r²SCAN predicts that ordered Ge0.5Si0.5O2 [P3121] has a volume of 13 Å³/atom.
r²SCAN gives blödite-type Na2Cd(SO4)2·4H2O a volume of 10 Å³/atom. In experiments on Na2Cd(SO4)2·4H2O (P21/c), the volume is 10.44 Å³/atom (298 K, diffraction).
r²SCAN predicts that Sc3Zr [Pmmn] has a volume of 24 Å³/atom.
r2SCAN+rVV10 predicts that CsMo3Te3 [P63/m] has a volume of 29 Å³/atom.
r2SCAN+U predicts that PbMnPuO5 [C2/c] has a volume of 16 Å³/atom.
r²SCAN gives Y8Se [P-62m] a volume of 31 Å³/atom.
r2SCAN+rVV10 gives Cl6InLi2Sc [R-3] a volume of 26 Å³/atom.
r2SCAN+D3(BJ) gives Ga5N2Sb3 [R3m] a volume of 21 Å³/atom.
r²SCAN gives Co6FeMn [Amm2] a volume of 11 Å³/atom.
rVV10 predicts that β-selenium dioxide has a volume of 15 Å³/atom. As measured, SeO2 (P42/mbc) has a volume of 14.65 Å³/atom (173 K, diffraction).
r2SCAN+D3 predicts that monoclinic nickel diphosphide [C2/c] (remark: D3 may have made this false) has a volume of 14 Å³/atom. Experimentally, it has a volume of 14.50 Å³/atom (diffraction).
TM predicts that MnAl5 [Amm2] has a volume of 14 Å³/atom.
PBEsol gives NbSi4Ti [P-1] a volume of 14 Å³/atom.
SG4 predicts that Al8IrPt4Rh [P2/m] has a volume of 15 Å³/atom.
r²SCAN gives Ag2CaY [P4/mmm] a volume of 25 Å³/atom.
r²SCAN predicts that Al6CuRu5 [Immm] has a volume of 13 Å³/atom.